Calculated properties

We ran DFT (r2SCAN) on Ga2AsSb (Cm, No. 8) (+3% axial strain in the [100] direction) and found that its volume is 26.2 Å³ per atom.
When Cu3(PO4)2 (P-1) is calculated with DFT (r2SCAN), the volume is 10.9 Å³ per atom. In experiments on Cu3(PO4)2 (P-1), the volume is 10.82 Å³/atom (diffraction).
When intermetallic Mo2CuAl (I4/mmm, No. 139) is calculated with BLYP, the volume is 15.3 Å³ per atom.
When C5N4 (R3c, No. 161) is calculated with DFT (LDA), the volume is 12.5 Å³ per atom.
We ran hybrid DFT (HSE06) on BaNa2GeSSe3 (Cm, No. 8) (+2% (001) biaxial strain) and found that its volume is 28.0 Å³ per atom.
We ran DFT (LDA) on the hafnium titanium nitride Hf2TiN (Cmmm, No. 65) and found that its volume is 15.6 Å³ per atom.
We ran DFT (r2SCAN) on intermetallic Mg2MnCu3Bi3 (Imm2, No. 44) and found that its volume is 21.1 Å³ per atom.
We ran DFT (r2SCAN) on the potassium magnesium antimonide K2MgSb (P4/nmm, No. 129) and found that its volume is 42.4 Å³ per atom.
When the sodium cadmium arsenide Na4CdAs2 (R-3m, No. 166) is calculated with hybrid DFT (HSE06), the volume is 28.7 Å³ per atom.
We ran MACE-MPA-0 (machine-learned potential) on intermetallic Ti2Co2In (P4/mbm, No. 127) and found that its volume is 14.7 Å³ per atom.
When the rubidium lithium silver fluoride Rb2LiAg3F12 (R-3, No. 148) is calculated with DFT (r2SCAN), the volume is 15.3 Å³ per atom.
We ran DFT (r2SCAN) on intermetallic La3PdAg3 (Imm2, No. 44) and found that its volume is 26.7 Å³ per atom.
When Pd5AuAg2 (P2/m) is calculated with EAM (force field), the volume is 15.5 Å³ per atom.
We ran r²SCAN+D3(BJ) on the scandium magnesium zinc oxide Sc6MgZnO2 (Fm-3m, No. 225) and found that its volume is 16.9 Å³ per atom.
We ran DFT (r2SCAN) on intermetallic La4NiRu2 (Fdd2, No. 43) and found that its volume is 25.6 Å³ per atom.
When Rb2AcYTe2S2 (P2/m) is calculated with DFT (PBEsol), the volume is 34.7 Å³ per atom.
When the potassium indium bromide K4InBr5 (I4/m, No. 87) is calculated with DFT (PBEsol), the volume is 35.0 Å³ per atom.
When Y5Rh6Zn (Immm) is calculated with DFT (r2SCAN), the volume is 18.8 Å³ per atom.
We ran r²SCAN+SOC on intermetallic Ti3Ag (Pm-3n, No. 223) and found that its volume is 16.7 Å³ per atom. When Ti3Ag (P4/mmm) is measured, the volume is 17.31 Å³/atom (diffraction).
We ran DFT (PBEsol) on Ca2Ir2Al (Immm) (+0.75% uniaxial strain along [001]) and found that its volume is 20.2 Å³ per atom.
We ran DFT (r2SCAN) on intermetallic Ba3Rh2Sn4 (C2/m, No. 12) and found that its volume is 30.1 Å³ per atom.